| Compound | Space group | System | experiment | Theory | Remark | Result |
|---|---|---|---|---|---|---|
| NiTa2 | I4/mmm, no. 139 | - | - | DFT-PBEsol | - | lowest optical phonon at the zone centre (negative if imaginary) 101.5 cm⁻¹ |
| Be2SnGeP2As2 | C2 | - | - | TPSS | doubtful: it includes the strain energy of another functional's geometry | formation energy -0.2 eV/atom |
| OsTiCaO6 | C2, no. 5 | - | - | DFT (r2SCAN) | - | energy above hull 42 meV/atom; cohesive energy 5.91 eV/atom; density 5.48 g/cm³; formation energy with spin-orbit coupling -2.361 eV/atom |
| Ti2W3Si4 | P21/c | - | - | DFT (r2SCAN) | - | formation energy -0.4 eV/atom |
| MgCsBr3 | P63/mmc, no. 194 | - | - | hybrid DFT (HSE06) | - | electronic permittivity 3.00; refractive index 1.73; birefringence 0.013; reflectance below the gap 0.072; electronic polarisability 15.2 Å³ per formula unit |
| Hf2Si2N2O5 glass | - | sulfur-on-oxygen substitution (S_O) | - | hybrid DFT (HSE06) | this method missed its lab check in oxides; a learned potential made the glass | standard deviation over sites of the vertical level above valence band (charge +1 to 0) 0.48 eV |
| PtPd4Nb5 | P4/mmm, no. 123 | - | - | DFT (r2SCAN) | - | nearest neighbours (Nb–Nb) 2.80 Å; nearest neighbours (Pd–Pd) 2.80 Å; nearest neighbours (Pt–Pt) 2.80 Å |
| Au3RhMg4 | P4/mmm, no. 123 | - | - | DFT (r2SCAN) | - | bulk modulus 100 GPa |
| B2 RhY | Pm-3m, no. 221 | - | - | DFT (r2SCAN) | - | mean Bader charge (Y) 1.61 e; mean Bader charge (Rh) -1.61 e |
| Ag3Rb6O2 | P321, no. 150 | - | - | r2SCAN+rVV10 | - | volume 30 Å³/atom |
| Nb3Te2 | I4/mmm, no. 139 | - | - | PBEsol + spin-orbit coupling | - | plasma energy (a) 4.9 eV; plasma energy (c) 1.6 eV |
| AlB2-type ZrB2 | - | - | Debye temperature = 910 K | DFT (r2SCAN) | metallic, and in good metals electrons carry most of the heat | electronic thermal conductivity by Wiedemann Franz at 300 K 140 W/(m K); bulk over shear modulus 1.02; longitudinal sound speed 9.60 km/s; transverse sound speed 6.25 km/s; mean sound speed 6.86 km/s; Debye temperature 939 K; minimum lattice thermal conductivity 2.6 W/(m K) |
| h-MnHoO3 | - | - | - | PBE0 | - | bulk modulus 175 GPa |
| alpha-Rh2O3 | - | - | Rh2O3 (phase not stated): formation enthalpy = -382.39 kJ/mol (298 K) | PET-OMat (a learned potential that was trained on PBE), at its own relaxed structure and not DFT's | - | formation energy -0.7 eV/atom |
| MnCuAs | P4/nmm, no. 129 | - | - | CHGNet 0.3.0 (machine-learned potential) | not the ground state | lowest optical phonon at the zone centre (negative if imaginary) 51.57 cm⁻¹ |
| TiTaFeCo | F-43m | - | - | r2SCAN+rVV10 | - | formation energy -0.2 eV/atom |